DFT results

revTPSS gives rock-salt BaS (pressurized to 1.5 GPa) a volume per atom of 31.9 Å^3/atom. In experiments on BaS (Fm-3m) at ambient pressure, the volume is 32.58 Å³/atom (diffraction).

r²SCAN predicts that CsPbClF2 (Cm) has an ion-clamped dielectric constant of 2.99.

PBEsol predicts that Ti$_2$HfCN$_2$ (I4mm, no. 107) (biaxially strained by -1.2% in the (001) plane) has an electronic density of states near the Fermi level (within about 0.2 eV) of 0.307 states/eV per atom, an E$_{strain}$ of 6.823 meV/atom and a mean in-plane stress σ$_∥$ (positive = tensile) of -8.906 GPa.

r²SCAN predicts that ZrNbSi (Pnma) has a flat-surface absorptance averaged over the solar spectrum of 44 %, a plasmonic FOM (−Re ε/Im ε) at 450 nm of 0.00, a 450 nm reflectivity of 48 % and a reflectivity difference ΔR between polarisations at λ = 450 nm of 4 points.

DD-r2SCANH with spin-orbit coupling gives BaAl$_4$Te$_7$ (Pmn2$_1$, no. 31) a calculated bandgap energy of 2.39 eV.

PET-OMAD-S (machine-learned potential) predicts that HfSiSe (P4/nmm, no. 129) has an incompressibility of 115 GPa.

PBEsol predicts that rock-salt CaSe (Fm-3m) (at 3 GPa) has a hole effective mass (harmonic mean over directions) of 0.364 m_e, an isotropic shear modulus μ (Hill approximation) of 39.14 GPa, a Young's modulus (Voigt–Reuss–Hill average) of 97.33 GPa, a single-crystal elastic constant C11 of 149.2 GPa and a single-crystal elastic constant C12 of 20.27 GPa.

G0W0 from HSE06 predicts that CsAuO (Cmcm, no. 63) has a lowest direct QP gap from one-shot GW starting from HSE06 of 3.55 eV and a difference between the lowest direct and fundamental band gaps (E$_{dir}$ − E$_g$) from G₀W₀ on top of HSE06 of 0.00 eV.

r²SCAN gives CsLi$_2$H$_3$ (Cmcm, no. 63) a net spin moment of 0.00 μ_B/atom.

PBEsol predicts that TiSiC$_2$ (P$\bar{4}$m2, no. 115) has an average electron effective mass of 0.50 m_e.

PBEsol gives ScGe (Cmcm, no. 63) (remark: doubtful) an average Fermi velocity of 4.496 10⁵ m/s.

PBEsol gives SrPbSb$_2$ (P4/mmm, no. 123) a volume per atom of 28.9 Å^3/atom.

r²SCAN gives Cs$_2$Np$_3$O$_{11}$ (P4mm, no. 99) a net spin moment of 0.00 μ_B/atom.

PET-OMAD-S (machine-learned potential) gives scheelite-type CaMoO$_4$ a single-crystal elastic constant C44 of 32.68 GPa, a VRH Poisson's ratio of 0.311, a longitudinal sound velocity v$_l$ (polycrystalline) of 5.434 km/s, a transverse wave speed c$_T$ in a polycrystalline solid of 2.847 km/s and an elastic Debye temperature θ$_D$ of 405.7 K. In the lab, CaMoO4 (I41/a) shows a C44 of 36.9 GPa (single crystal, 293 K), a Poisson's ratio of 0.29, a longitudinal speed of sound of 5.634 km/s (293 K, Hill average from single-crystal elastic constants), a transverse speed of sound of 3.06 km/s (293 K, Hill average from single-crystal elastic constants) and a Debye temperature of 432.8 K (298 K, from elastic constants, Hill average from single-crystal elastic constants, ultrasonic pulse).

r²SCAN gives cubic BaOsO$_3$ a volume per atom of 13.1 Å^3/atom.

PBE force theorem predicts that MgNi$_{11}$ (P$\bar{3}$m1, no. 164) (transition: Curie) has a Curie-Weiss temperature Θ$_{CW}$ from force-theorem exchange parameters of 332 K, a width of the magnon spectrum from force-theorem calculations of 430 meV and a magnon stiffness calculated with the force theorem of 710 meV Å².

VASP (PBEsol) predicts that GaP with 2×10¹⁶ cm⁻³ Mg at +0.6% strain has a binding energy of 42.7 meV and an RMS radius of 2.61 nm.

PBE predicts that SrMnSi (P4/nmm) has a ΔH$_f$ of -0.29 eV per atom.

PBEsol gives cubic NbC an ω$_{log}$ of 28.8 meV, an intrinsic London penetration depth of 35 nm, an intrinsic coherence length ξ$_0$ of 54 nm, a superconducting gap variation over the Fermi surface of 28 % and a λ⟨ω²⟩ of 1312 meV².

PBEsol+D3 predicts that inverse perovskite K$_3$AuO (biaxially strained by -1% in the (001) plane) (remark: doubtful) has an average electron effective mass of 0.29 m_e.

PBE gives CdMnO$_3$ (Fd$\bar{3}$m, no. 227) a density ρ of 6.09 g cm⁻³, an E$_{compound}$ − E$_{competing}$ phases of 167 meV/atom and a cohesive energy per atom of 4.11 eV per atom.

r²SCAN gives Hf$_6$FeGa$_2$ (P$\bar{6}$2m, no. 189) (NM calculation) a density ρ of 12.25 g cm⁻³, a cohesive energy per atom of 5.71 eV per atom and a density of states at the Fermi energy of 1.029 per eV per atom.

PET-OMAD, Reuss's bound at 300 K (on a structure that the potential relaxed and DFT didn't) predicts that Mg$_2$Pd$_2$In (P4/mbm, no. 127) has a K$_R$ (300 K, MLIP) of 70 GPa.

PBE gives ZrSiC2 (P3m1) a volume per atom of 13.5 Å^3/atom.

PBE gives BaZrN$_2$ (P4/nmm, no. 129) a net spin moment of 0.00 μ_B/atom.

r²SCAN predicts that KDy(SO$_4$)$_2$ (P$\bar{3}$m1, no. 164) has a density ρ of 3.38 g cm⁻³ and an E$_{compound}$ − E$_{competing}$ phases of 31 meV/atom.

PBEsol0 predicts that sulvanite-type Cu$_3$TaTe$_4$ has a calculated lowest direct band-gap energy E$_{dir}$ of 2.909 eV.

vdW-DF-cx predicts that Li4Pt3AuH4 (P4/mmm) has a net spin moment of 0.00 μ_B/atom.

PBE gives AlBP2 (P3m1) (remark: without LO-TO splitting) a highest optical phonon frequency at Γ of 685 cm^-1.

HSE06@PBE gives zinc-blende GaP (F-43m) a calculated bandgap energy of 2.26 eV. When it is measured, the band gap is 2.24 eV (p-type).

GFN1-xTB (tight binding) predicts that cubic BP (pressurized to 6 GPa) has a volume per atom of 11.6 Å^3/atom. In experiments on BP (F-43m) at ambient pressure, the volume is 11.77 Å³/atom (diffraction).

r2SCAN+rVV10 gives Pb$_2$Ge$_5$O$_{12}$ (R$\bar{3}$, no. 148) a calculated lowest direct bandgap of 0.83 eV.